CuMn4InSe8 (F-43m) / DFT-r2SCAN / volume: 22.2 Å³/atom
double perovskite barium magnesium tungstate (Fm-3m) / r2SCAN+U / volume: 13.4 Å³/atom; vs experimental value: volume 13.32 Å³/atom (diffraction)
vanadium dioxide (VO2) (C2/c) / DFT-HSE06 / calculated least direct gap: 2.17 eV
PdCu contact on Ga2AsP(001) / r2SCAN with HSE06 band edges (remark: this method failed its lab check) / electron barrier: 1.07 eV / hole barrier: 0.73 eV
Mg(10-10) on top of AlGaN2(010) [wurtzite (10-10)], lattice match 3 / r2SCAN+rVV10 / shortest distance across: 2.01 Å / interface dipole: -0.938 eV
BaLaFeNbO6 (I-4) / r2SCAN+U / energy above hull: 39 meV/atom / density: 6.44 g/cm³
In2(N2H6)F8·2H2O (P-1) / r2SCAN+rVV10 / electrons per atom (filled shells, In 5p): 0.6 / band centre from the valence band top (filled shells, In 5p): -2.44 eV / electrons per atom (filled shells, O 2p): 5.0 / band centre from the valence band top (filled shells, O 2p): -2.58 eV / electrons per atom (filled shells, F 2p): 5.7 / band centre from the valence band top (filled shells, F 2p): -1.27 eV
BaLaZn2Si2 (P-3m1), -2% biaxial strain in the (0001) plane / DFT-PBEsol / volume: 23.1 Å³/atom
Ca4TiSn3O12 (R-3) / DFT-HSE06 / calculated band gap: 4.97 eV
RbRuCl6 (R-3m) / r2SCAN+rVV10 shifted to the HSE06 gap / calculated onset above band gap: 0.20 eV / onset of direct absorption at 10 per μm: 2.04 eV / direct absorption at 589 nm: 28 per μm / efficiency of an ideal solar cell 0.5 μm thick by direct absorption: 24.0 %
Lu2MnSe4 (Fd-3m), at 600 K / r2SCAN+rVV10 / cubic forces at classical thermal displacements percent of harmonic: 28 / four phonon percent of heat carrying phonons scattering: 19 / tunnelling percent of conductivity: 9
Ru2NbGa (P4/mmm) / DFT-r2SCAN / mean Bader basin volume (Ru): 17.2 Å³ / mean Bader basin volume (Nb): 12.3 Å³ / mean Bader basin volume (Ga): 11.9 Å³